DFT results

- spinel CdIn2O4 (space group Fd-3m), at 4 GPa: optB88-vdW theoretical E_g 1.12 eV
- Sn2Si3Ge5 (space group R3m), +0.75% shear strain between [0001] and [1-100]: r2SCAN wavenumber of the lowest-lying optical phonon at the Brillouin zone centre (negative if imaginary) 40.02 1/cm
- CuCaGe (space group P-6m2): HSE06 (remark: doubtful) density of states N(E) averaged over approximately E_F ± 0.2 eV 0.277 states/eV per atom, ⟨v_F⟩ 7.888 10⁵ m/s
- Ru4WTi5 (space group P4/mmm): r2SCAN unit cell dimension a 3.072 Å, lattice parameter c 15.60 Å, density ρ 9.333 g/cc, nearest-neighbor distance averaged over all atoms 2.662 Å, min. internuclear distance 2.644 Å
- TiCo2Si2 (space group I4/mmm), at the lattice parameters of Co2HfSi2: r2SCAN resistivity ρ at 300 K 22.2 micro-ohm cm
- CsLiUF8 (space group I-4): r2SCAN+SOC r2SCAN gap with SOC 2.73 eV
- CH7F5N6O2S (space group P-1): r2SCAN+rVV10 shear modulus G 7.6 GPa, E-modulus 20.0 GPa, Poisson coefficient 0.32, density ρ 2.14 g/cc, modulus of hydrostatic compression 16.8 GPa, elastic anisotropy index Aᵁ 3.4
- Pd2In3 (space group P-3m1): HSE06+D3 ΔH_f -0.65 eV/atom [observed: formation enthalpy = -276.2 kJ/mol (powder, 320 K, liquid-tin solution calorimetry)]
- Al2GaN3 (space group I-4m2), ε = -4.5% along [001], all other strain components zero: r2SCAN nearest-neighbor distance averaged over all atoms 1.873 Å, shortest Al–neighbor distance in the first coordination shell 1.862 Å, first-shell Al bond distance (max.) 1.868 Å
- FeSr2O3 (space group Immm): r2SCAN with the gap of HSE06, with independent particles extinction coefficient κ of the film at a wavelength of 248 nm 0.79, n_film(248 nm) 2.45
- In2Tl2K2RbI7 (space group I4/mmm): r2SCAN cell volume per atom 44.6 A^3/atom
- LaHPo (space group P-6m2), Ti replacing La (Ti_La), growth conditions giving the lowest defect formation energy: r2SCAN with HSE06 band edges defect formation energy ΔH_D,q (q = +1, E_F = E_V) 1.16 eV, defect formation energy ΔH_D,q (q = 0, E_F = E_V) 2.57 eV, defect formation energy ΔH_D,q (q = -1, E_F = E_V) 4.32 eV, defect formation energy ΔH_D,q (q = -2, E_F = E_V) 6.90 eV
- ThSiS (space group I4/mmm), CB electrons: r2SCAN+SOC (remark: The undoped crystal's own electrons and holes change the coefficient by 10 μV/K or more up to 10²¹ per cm³ at 300 K, up to 10²¹ at 600 K and up to 10²¹ at 900 K, and the second set's often at heavier doping and lower temperature too. Those values, of which some even have their sign reversed, hang on the overlap, and on giving electrons and holes the same relaxation time. r2SCAN can close a real gap. HSE06 gives these bands no gap) maximum power factor divided by relaxation time at room temperature 44 ×10¹⁰ W/(m K² s)
- Ag2RbTeBr8 (space group P-1): HSE06 theoretical E_g 0.33 eV
- Cu3Te2 (space group P4mm): r2SCAN energy width ΔE of the hyperbolic window 0.00 eV, average interband ε₂ between 800 and 2500 nm 13
- BiPdEr (space group F-43m): r2SCAN+D3 G_iso 45.0 GPa, polycrystalline Young's modulus E 117 GPa, Poisson's ratio of a randomly oriented polycrystal 0.295, elastic stiffness constant C11 150 GPa, elastic stiffness constant C12 67.0 GPa, elastic stiffness constant C13 67.0 GPa [observed: Young's modulus = 110 GPa (half-Heusler, polycrystal, spark plasma sintered, PEM)]
- K3SmP2O8 (space group P21/m), O vacancy (V_O), on the 2e position, fractional coordinates 0.94, 0.25, 0.9: r2SCAN with HSE06 band edges (remark: further charges may be stable; By its imaginary polar vibration the perfect crystal would distort at 0 K, and these numbers are for the undistorted form; 4f levels left out) transition level ε(+2/+1) measured from the VBM 1.83 eV, transition level ε(+2/+1) measured down from the CBM 5.00 eV, transition level ε(+1/0) measured from the VBM 2.70 eV, transition level ε(+1/0) measured down from the CBM 4.13 eV
- LiBa2AlC4N8 (space group P212121): HSE06 theoretical E_g 5.44 eV
- UCsO3Br (space group P21/m): r2SCAN+rVV10 shifted to the HSE06 gap principal refractive index at 589 nm (23° from a) 1.89, refractive index at 589 nm at 38° to the c axis 1.91, refractive index along the b axis at 589 nm 2.00
- C4H10Al3FNO13P3 (space group P-1): r2SCAN+rVV10 electron effective mass m_n* (density of states) 0.78 mₑ, 300 K effective density of conduction-band states N_C 1.7e+19 cm^-3, energy difference between the first and second conduction bands 1.09 eV, density of states effective mass of holes 17 mₑ, effective density of states in the valence band at room temperature 1.8e+21 cm^-3, energy separation between the two highest valence bands 0.19 eV
- MnF4 (manganese tetrafluoride) (space group P21/c): r2SCAN+U+rVV10 and HSE06 strongest infrared line wavenumber 525 1/cm, integrated intensity of the strongest infrared absorption band 247 km/mol, ΣI_IR 1618 km/mol, maximum polar LO phonon wavenumber 802 1/cm
- Ti4Li3O8 (space group Cm): r2SCAN shear modulus G 111 GPa, E-modulus 267 GPa
- TcRb5O4F2 (space group Amm2): r2SCAN Rb 4p orbital occupancy per atom 6.0, barycentre of the filled part of the Rb 4p band referenced to the valence band edge E_v -12.14 eV, Tc 4d orbital occupancy per atom 4.7, barycentre of the filled part of the Tc 4d band referenced to the valence band edge E_v -5.04 eV, O 2p orbital occupancy per atom 5.0, barycentre of the filled part of the O 2p band referenced to the valence band edge E_v -4.31 eV
- matlockite-type yttrium oxychloride: r2SCAN energy separation between the two highest valence bands 0.00 eV